Simulation summary

Dy on Ca's site in CaCrO4 (space group I41/amd) was studied in r2SCAN with HSE06 band edges (remark: further charges may be stable; Its formation energy is below zero at every Fermi level, so either the crystal takes up this defect in bulk, or a competing phase that would limit it isn't listed), where its non-4f unpaired-electron count for net charge +1 equals 0.00 and its non-4f unpaired-electron count for net charge 0 equals 1.

LaPtSnH$_{2}$ (space group P6$_{3}$/mmc, no. 194) was studied in r²SCAN, where its density of states at the Fermi level equals 0.24 per eV per atom.

Within r²SCAN, neutral V$_{\mathrm{Al}}$ in ordered Ga$_{0.25}$Al$_{0.75}$P (space group P-43m, no. 215) (Al-rich) is found to have a defect formation energy of 5.42 eV.

Ba$_{4}$Nb$_{2}$TeO$_{12}$ (space group R3m, no. 160) was studied in r²SCAN, where its nearest-neighbour Nb–O distance equals 1.83 Å, its nearest-neighbour Te–O distance equals 1.88 Å and its nearest-neighbour Ba–O distance equals 2.70 Å.

SiC (silicon carbide) (space group Imm2, no. 44) (pressurized to 15 GPa) was studied in GGA-PBEsol, where its atomic volume equals 10.2 Å^3/atom. As measured, SiC (27-layer polytype, R3m) at ambient pressure has a volume of 10.34 Å³/atom (diffraction).

Within r²SCAN, TaV$_{2}$Pt (space group P4$_{2}$/mmc, no. 131) is found to have a V$_{zz}$ at the Ta nucleus of 17.7 ×10²¹ V/m², a (V$_{xx}$ − V$_{yy}$)/V$_{zz}$ at the Ta site of 0.00, a magnitude of the Ta quadrupole coupling constant of 1356 MHz, a Ta NQR frequency ν$_{NQR}$ (highest line) of 291 MHz, a V$_{zz}$ at the V nucleus of 1.85 ×10²¹ V/m² and a (V$_{xx}$ − V$_{yy}$)/V$_{zz}$ at the V site of 0.90.

Within r2SCAN+U+rVV10 shifted to the HSE06 gap, AlVCl6 (space group C2/c) is found to have an E$_{onset}$ (direct absorption, α = 1/μm) of 3.00 eV, a calculated absorption onset relative to the band gap of 0.12 eV, an E$_{onset}$ (direct absorption, α = 10/μm) of 4.05 eV, a direct-transition absorption coefficient α(589 nm) of 0.00 per μm and an ideal solar cell efficiency η (thickness L = 0.5 μm, direct absorption) of 2.1 %.

YScCTe (space group P-6m2, no. 187) was studied in GGA-PBEsol, where its lowest q = 0 optical phonon frequency ν$_{opt}$ (minus sign if imaginary) equals 75.93 cm^-1, its basal-plane ρ$_{e}$-ph at 300 K equals 41.27 μΩ·cm, its total EPC strength λ equals 0.329 and its electron mean free path (EMFP) at 300 K equals 5.604 nm.